Calculated properties

When Sr3PdGa5 (P-62m) is calculated with DFT (r2SCAN), the crystal density is 5.20 g/cm3, the formation energy ΔEcp relative to the most competing phases is 45 meV atom⁻¹, the cohesive energy of the solid is 3.23 eV atom⁻¹ and the total DOS at the Fermi energy is 0.61 per eV per atom. We ran DFT (PBE) on Hf2WRe3 (P63/mmc) and found that its crystal density is 17.23 g/cm3, its cohesive energy of the solid is 7.79 eV atom⁻¹ and its total DOS at the Fermi energy is 0.89 per eV per atom. We ran DFT (PBE) on Th₃Ni₄ (#71) and found that its crystal density is 10.84 g/cm3, its formation energy ΔEcp relative to the most competing phases is -2 meV atom⁻¹, its cohesive energy of the solid is 5.87 eV atom⁻¹ and its total DOS at the Fermi energy is 0.81 per eV per atom. When double perovskite Tl₂NiMnO₆ is calculated with r²SCAN+U, the crystal density is 9.34 g/cm3 and the formation energy ΔEcp relative to the most competing phases is 25 meV atom⁻¹. When ThPa₄P₅ (#87) is calculated with DFT (r2SCAN), the crystal density is 9.57 g/cm3, the formation energy ΔEcp relative to the most competing phases is 17 meV atom⁻¹, the cohesive energy of the solid is 6.34 eV atom⁻¹ and the total DOS at the Fermi energy is 0.91 per eV per atom. We ran DFT (r2SCAN) on Nb₃Ru (#65) and found that its crystal density is 9.33 g/cm3, its formation energy ΔEcp relative to the most competing phases is 156 meV atom⁻¹, its cohesive energy of the solid is 6.48 eV atom⁻¹ and its total DOS at the Fermi energy is 0.91 per eV per atom. When Tl₂InGaF₆ (#225) is calculated with r²SCAN+rVV10, the crystal density is 6.83 g/cm3, the formation energy ΔEcp relative to the most competing phases is 59 meV atom⁻¹ and the cohesive energy of the solid is 3.89 eV atom⁻¹. When SrSiO3 (Cm) is calculated with DFT (r2SCAN), the crystal density is 3.67 g/cm3, the formation energy ΔEcp relative to the most competing phases is 43 meV atom⁻¹ and the cohesive energy of the solid is 6.22 eV atom⁻¹. As measured, SrSiO3 (monoclinic, C2/c) has a density of 3.65 g/cm³. We ran DFT (PBEsol) on LaRu₂AsP (#129) and found that its crystal density is 8.40 g/cm3 and its total DOS at the Fermi energy is 0.51 per eV per atom. When Ti2ON2 (Iba2) is calculated with DFT (r2SCAN), the crystal density is 4.43 g/cm3 and the cohesive energy of the solid is 6.49 eV atom⁻¹. We ran rev-vdW-DF2 on PaTe₃ (#11) and found that its crystal density is 8.03 g/cm3, its formation energy ΔEcp relative to the most competing phases is -42 meV atom⁻¹ and its total DOS at the Fermi energy is 0.80 per eV per atom. When half-Heusler TaFeSb is calculated with DFT (PBEsol), the crystal density is 11.66 g/cm3, the mean nearest-neighbor separation is 2.550 Å, the a-axis length is 5.888 Å and the average nearest-neighbor distance at the 4-coordinate Ta site is 2.550 Å. When it is measured, a = 5.938 Å (cubic half-Heusler, ceramic, powder XRD). We ran DFT (r2SCAN) on KNaSn₂Bi₂ (#186) (no spin) and found that its crystal density is 5.52 g/cm3, its cohesive energy of the solid is 2.46 eV atom⁻¹ and its total DOS at the Fermi energy is 0.03 per eV per atom. When MgZr₂H₆ (#164) is calculated with DFT (PBE), the crystal density is 4.32 g/cm3, the formation energy ΔEcp relative to the most competing phases is 2 meV atom⁻¹, the cohesive energy of the solid is 3.50 eV atom⁻¹ and the total DOS at the Fermi energy is 0.16 per eV per atom. We ran r²SCAN+rVV10 on cesium sodium bismuth chloride (Cs₂NaBiCl₆) (#164) and found that its crystal density is 3.79 g/cm3, its formation energy ΔEcp relative to the most competing phases is 28 meV atom⁻¹ and its cohesive energy of the solid is 3.22 eV atom⁻¹. We ran DFT (r2SCAN) on Co₂FeS₄ (#74) and found that its crystal density is 4.51 g/cm3, its formation energy ΔEcp relative to the most competing phases is 58 meV atom⁻¹, its cohesive energy of the solid is 4.19 eV atom⁻¹ and its total DOS at the Fermi energy is 0.33 per eV per atom.